Computed values

Within DFT-PBE, CaCu3Pt4O12 (Im-3, No. 204) is found to have an atomic volume of 10.9 Å³ per atom. In experiments on it, the volume is 10.50 Å³/atom (diffraction). YMnGa (P4/nmm) was studied in DFT-PBE, where its mass density equals 5.83 g/cm3, its E_compound − E_competing phases equals 117 meV per atom, its E_coh per atom equals 3.91 eV atom⁻¹ and its electronic DOS g(EF) equals 1.05 per eV per atom. TiTaWAl5 (P4/mmm, No. 123) was studied in DFT (r2SCAN), where its atomic volume equals 15.8 Å³ per atom. Within DFT (r2SCAN), Ba2OsO5 (P4/mmm, No. 123) is found to have an E_compound − E_competing phases of 41 meV per atom. NbMo2 (I4/mmm) was studied in phonons alone in r2SCAN, at 300 K, where its electron λ_mfp (300 K, r2SCAN) equals 20.3 nm. Within DFT (r2SCAN), BaPbTi2O6 (Amm2, No. 38) is found to have a total magnetic moment per atom of 0.00 μB per atom. Within r2SCAN+rVV10, CaBeC (P42/mmc) is found to have a mass density of 2.31 g/cm3, an E_compound − E_competing phases of 218 meV per atom, an E_coh per atom of 4.62 eV atom⁻¹ and an electronic DOS g(EF) of 0.20 per eV per atom. Within DFT (r2SCAN), ErRu2In (Fm-3m, No. 225) (remark: 4f moments left out) is found to have a total magnetic moment per atom of 0.00 μB per atom. KPbVO4 (P-3m1, No. 164) (NM calculation) was studied in r2SCAN+U, where its calculated E_gap equals 3.20 eV. CsCl-type SrO was studied in hybrid DFT (HSE06), where its atomic volume equals 14.9 Å³ per atom. As measured, SrO (Fm-3m) has a volume of 17.19 Å³/atom (298 K, diffraction). BaCu2ThSe4 (C2/m, No. 12) was studied in DFT (r2SCAN), where its high-frequency dielectric constant ε∞ (r2SCAN) equals 7.07. Li3Sn (Fm-3m, No. 225) (metal: Li, role: anode, start: crystal) was studied in DFT (r2SCAN), where its specific capacity Q for Li at potentials ≥ 0.05 V equals 240 mAh/g and its volume change on Li uptake down to 0.05 V equals 34 %. Within HSEsol, KY2InS4 (C2/m, No. 12) is found to have an enthalpy of formation of -1.85 eV atom⁻¹. Zr3Ni3Zn3H2 (P-62m, No. 189) was studied in DFT (r2SCAN), where its atomic volume equals 13.0 Å³ per atom. Si2ClF3 (Cm, No. 8) was studied in hybrid DFT (HSE06), where its calculated lowest direct bandgap equals 3.09 eV. Within DFT (r2SCAN), Rb2TaSbO6 (Fm-3m, No. 225) is found to have an enthalpy of formation of -2.24 eV atom⁻¹. MnPd2F6 (P2) was studied in r2SCAN+U, where its total magnetic moment per atom equals 0.11 μB per atom. HfTaTc (Cmcm, No. 63) was studied in linear response in PBEsol, where its electron-phonon mass enhancement parameter λ equals 0.47. Within DFT-PBE, Mo (Im-3m, No. 229) (at a pressure of 15 GPa) is found to have an atomic volume of 15.0 Å³ per atom. Experiment gives Mo (Im-3m) at ambient pressure a volume of 15.58 Å³/atom (diffraction). Within DFT (r2SCAN), K2PdC6Sb2 (P-3m1, No. 164) is found to have a bulk resistivity at room temperature of 21.6 μΩ-cm. Ag2InSn (P4/mmm) was studied in SevenNet-0 (machine-learned potential) (remark: doubtful: it relaxed to a cell whose proportions differ from the given one's by over 8%), where its lowest optical phonon frequency at Γ (imaginary shown as negative) equals -31.37 cm⁻¹. Ga4Al6Sn (Immm, No. 71) was studied in DFT (LDA), where its mass density equals 4.86 g/cm3 and its electronic DOS g(EF) equals 0.41 per eV per atom. Within DFT (r2SCAN), K2HgPb (Cmcm) is found to have a mass density of 5.23 g/cm3, an E_compound − E_competing phases of 7 meV per atom and an E_coh per atom of 1.55 eV atom⁻¹. YAgTe2 (P-3m1, No. 164) was studied in r2SCAN+rVV10, where its atomic volume equals 28.5 Å³ per atom.